Computed values

marcasite CrSb2; revTPSS; spin magnetic moment μS on the chromium atom 2.61 μ_B; vs experimental value: ordered moment = 1.94 μB (marcasite, for Cr, neutron diffraction)
CrP4 (No. 15); optB86b-vdW; spin magnetic moment μS on the chromium atom 0.00 μ_B
Cr3Si (No. 223); rev-vdW-DF2; spin magnetic moment μS on the chromium atom 0.00 μ_B